Calculated properties

MgV5O10 [P1] was studied in Boltzmann equation in r2SCAN+U (remark: without scattering by spins), where its r2SCAN+U Boltzmann-transport phonon thermal conductivity anisotropy factor (highest/lowest direction) at T = 300 K equals 1.69, its smallest principal value of the lattice thermal conductivity tensor at 300 K from the Boltzmann transport equation with r²SCAN+U equals 2.44 W m⁻¹ K⁻¹ and its average lattice thermal conductivity at 300 K (r2SCAN+U) equals 3.49 W m⁻¹ K⁻¹.
Within Boltzmann equation in r2SCAN+U, delafossite CuFeO₂ [No. 166] (remark: without scattering by spins) is found to have a r2SCAN+U Boltzmann-transport phonon thermal conductivity anisotropy factor (highest/lowest direction) at T = 300 K of 1.92, a smallest principal value of the lattice thermal conductivity tensor at 300 K from the Boltzmann transport equation with r²SCAN+U of 17.15 W m⁻¹ K⁻¹, an average lattice thermal conductivity at 300 K from the Boltzmann transport equation with r2SCAN+U of 22.39 W m⁻¹ K⁻¹ and an average lattice thermal conductivity at 300 K for a grain size of 20 nm (r2SCAN+U) of 6.82 W m⁻¹ K⁻¹. Measurements on it find a thermal conductivity of 6 W/(m K) (304 K).